1. MgScMoO<sub>4</sub> [Imma, #74], at 300 K: r²SCAN+U frequency below which phonons contribute 50% of κ<sub>L</sub> in 100 nm grains 107 cm-1, frequency below which phonons contribute 90% of κ<sub>L</sub> in 100 nm grains 278 cm-1
2. cristobalite-like BPO<sub>4</sub>, at 300 K: r2SCAN meta-GGA lattice thermal conductivity (k<sub>L</sub>) 52 W/m·K, κ<sub>L</sub> (isotopically pure) 53 W/m·K, lattice contribution to the thermal conductivity with 100 nm grains 30 W/m·K, lattice contribution to the thermal diffusivity 26 mm²/s, heat capacity at constant volume (C<sub>v</sub>) 2.04 MJ/(m³ K), heat-capacity-weighted anharmonic linewidth (% of frequency) 0.65
3. TiPd12In3 [P4/mmm]: r2SCAN meta-GGA ρλ along the worst axis 33.0 ×10⁻¹⁶ Ω m²
4. MgYGe (001) [I4/mmm, #139], 15.1 Å film: HSE06 hybrid DFT density of electronic states g(E) within roughly 0.2 eV on either side of the Fermi level 0.257 states/eV per atom
5. Y<sub>4</sub>PNS<sub>2</sub> [P2/m, #10]: r2SCAN meta-GGA (remark: metallic, and in good metals electrons carry most of the heat) electronic thermal conductivity from the Wiedemann–Franz law at 300 K 24 W/m·K, bulk/shear modulus ratio 1.46, compressional wave velocity 6.45 km s⁻¹, v<sub>t</sub> 3.86 km s⁻¹, average acoustic velocity 4.27 km s⁻¹, Debye temp. 468 K, κ<sub>ph</sub>,min 1.1 W/m·K
6. EuP6N12H4 [Fmm2]: r2SCAN meta-GGA average QTAIM atomic volume of Eu 19.2 Å³, average QTAIM atomic volume of P 3.4 Å³, average QTAIM atomic volume of N 16.1 Å³, average QTAIM atomic volume of H 3.1 Å³
7. Rb<sub>2</sub>CeSnSe<sub>4</sub> [P2/m, #10]: r²SCAN+rVV10 average QTAIM atomic volume of Rb 28.9 Å³, average QTAIM atomic volume of Ce 20.2 Å³, average QTAIM atomic volume of Sn 23.8 Å³, average QTAIM atomic volume of Se 37.8 Å³
8. Ti7PtAg4 [C2/m]: PBEsol+DMFT largest lasting magnetic moment of any d shell in the paramagnetic regime 0.653 μB, largest instantaneous d-shell moment m<sub>inst</sub> 1.747 μB, mass enhancement m*/m 1.530
9. Na3AmSb2 [P-3m1]: r²SCAN+rVV10 formation enthalpy -0.67 eV per atom
10. Cs3SeO4H [P-43m]: HSE06+BSE binding energy of the first direct exciton 0.721 eV, refractive index n at 589 nm with electron-hole interaction 1.757
11. trigonal La<sub>2</sub>O<sub>2</sub>S (0001) with a cubic SrMg (111) overlayer: r²SCAN+rVV10 d<sub>min</sub> (film–substrate) 2.02 Å, interfacial dipole energy 1.13 eV
12. tetragonal SiS2 [I-42d], +0.8% biaxial strain in the (110) plane: DFT (PBEsol) lowest zone-center optical phonon frequency (negative if imaginary) 112.5 cm-1, lattice thermal conductivity (κ<sub>xx</sub> + κ<sub>yy</sub> + κ<sub>zz</sub>)/3 at 300 K 10.52 W/m·K, phonon thermal conductivity perpendicular to the c-axis at 300 K 9.430 W/m·K, lattice thermal conductivity κ<sub>L</sub> along c at 300 K 12.69 W/m·K, mean phonon thermal conductivity κ<sub>ph</sub> at 300 K, excluding phonon-isotope scattering 10.68 W/m·K
13. Ru<sub>2</sub>B<sub>3</sub> [P6<sub>3</sub>/mmc, #194], +1% biaxial strain in the (11-20) plane: PET-MAD-S 1.6 (machine-learned potential) atomic volume 9.5 Å3/atom; vs measured: unstrained Ru2B3 (P63/mmc): volume = 9.36 Å³/atom (diffraction)
14. Hf5Mn4Cu [P4/mmm], +2.4% uniaxial strain along [110], other dimensions held: SOGGA net magnetization 0.21 μ_B/atom
15. MgIn<sub>2</sub> [C2/c, #15]: HSE06 hybrid DFT density of electronic states g(E) within roughly 0.2 eV on either side of the Fermi level 0.405 states/eV per atom
16. MnP<sub>2</sub>O<sub>7</sub> [P6<sub>3</sub>/m, #176]: r²SCAN+U valence-band hole effective mass within the ab plane 4.8 m_e, hole eff. mass (c direction) 4.7 m_e
17. 1L SnO/Ta<sub>2</sub>Se interface: r²SCAN+rVV10 unrelaxed W<sub>sep</sub> 0.263 J m⁻², vertical separation d<sub>z</sub> at the interface 3.56 Å, contact work function 3.72 eV, vacuum-level shift ΔE<sub>vac</sub> upon sheet adsorption 0.0671 eV
18. Ti<sub>3</sub>Mn<sub>2</sub>Fe [P4/mmm, #123]: r2SCAN meta-GGA Re ε<sub>r</sub> at 633 nm wavelength 3.9, imaginary relative permittivity (2nk) at 633 nm 16
19. Rb<sub>3</sub>Er(PO<sub>4</sub>)<sub>2</sub> (0001) [P-3m1, #164], top layer half a plane of Rb, then O, from the bulk band edges: HSE06 hybrid DFT (remark: 4f levels left out) surface ionisation energy 5.95 eV
20. C<sub>6</sub>H<sub>12</sub>CaO<sub>14</sub>P<sub>2</sub> [P-1, #2], holes: r²SCAN + SOC (remark: The holes are so heavy that they may hop rather than move in bands, which the calculation assumes) highest power factor normalised by the relaxation time at 300 K 3.4 ×10¹⁰ W/(m K² s), highest power factor normalised by the relaxation time at 600 K 2.3 ×10¹⁰ W/(m K² s), highest power factor normalised by the relaxation time at 900 K 1.7 ×10¹⁰ W/(m K² s)
21. CsPS3 [Immm]: r2SCAN meta-GGA atomic volume 31.6 Å3/atom
22. Gd<sub>3</sub>GaO [Pm-3m, #221]: r2SCAN meta-GGA σ<sub>abs</sub>/V for a small spherical nanoparticle in water at λ = 400–700 nm 19 μm²/μm³, σ<sub>abs</sub>/V for a small spherical nanoparticle in water at λ = 700–1350 nm 4.5 μm²/μm³
23. NaGeSb [R3m]: DFT (PBEsol) bulk elastic modulus 30 GPa
24. LiNi<sub>4</sub>Zn<sub>8</sub> [I4/mmm, #139]: r2SCAN meta-GGA direction-averaged CLTE at 300 K (full QHA with r2SCAN) 15.5 ppm/°C, degree of cancellation of the positive thermal expansivity contribution by negative-γ phonon modes at T = 300 K (r2SCAN meta-GGA) 1 %
25. BiP5 [P21/m]: HSE06 + SOC 300 K conductivity-to-relaxation-time ratio (undoped) 7.4 ×10¹⁸ per Ω m s, 600 K conductivity-to-relaxation-time ratio (undoped) 11 ×10¹⁸ per Ω m s, 900 K conductivity-to-relaxation-time ratio (undoped) 16 ×10¹⁸ per Ω m s
26. NaCuSnS<sub>3</sub> [P2<sub>1</sub>/m, #11]: r²SCAN shifted to the HSE06 gap refractive index at 589 nm for light polarized at 26° to a 2.42, refractive index at 589 nm for light polarized along b 2.78, principal index of refraction at λ = 589 nm with vibration direction 44° from c 4.00
27. GdReH<sub>9</sub> [P6<sub>3</sub>/mmc, #194]: r2SCAN meta-GGA absolute value of the nuclear quadrupole coupling constant of rhenium 97.2 MHz, Re NQR frequency ν<sub>NQR</sub> (highest line) 27.7 MHz
28. SrIrSb<sub>2</sub> [Immm, #71]: r²SCAN+rVV10 DOS(E<sub>F</sub>) 0.35 per eV per atom
29. Fe<sub>3</sub>CoMnNi [P4mm, #99]: rMS-RPBEl (remark: doubtful: it includes the strain energy of another functional's geometry) formation enthalpy 0.02 eV per atom
30. rhombohedral ZnSnF<sub>6</sub> (01-12)/rhombohedral Ba<sub>3</sub>P<sub>2</sub>O<sub>8</sub> (0001) heterojunction: r²SCAN+rVV10 with HSE06 band edges barrier height for holes going from ZnSnF<sub>6</sub> to Ba<sub>3</sub>P<sub>2</sub>O<sub>8</sub> -5.53 eV, barrier height for electrons going from Ba<sub>3</sub>P<sub>2</sub>O<sub>8</sub> to ZnSnF<sub>6</sub> -6.27 eV
31. Sr<sub>4</sub>ZrN<sub>4</sub> [P-1, #2]: strained cells' stresses (r²SCAN) P-wave modulus (AMSET input) 114 GPa
32. Sr<sub>3</sub>Al<sub>2</sub>SnO<sub>9</sub> [P-3m1, #164]: r2SCAN meta-GGA √⟨u_c²⟩ of O at 298 K 0.089 Å, O RMS displacement ⊥ c at 298 K 0.088 Å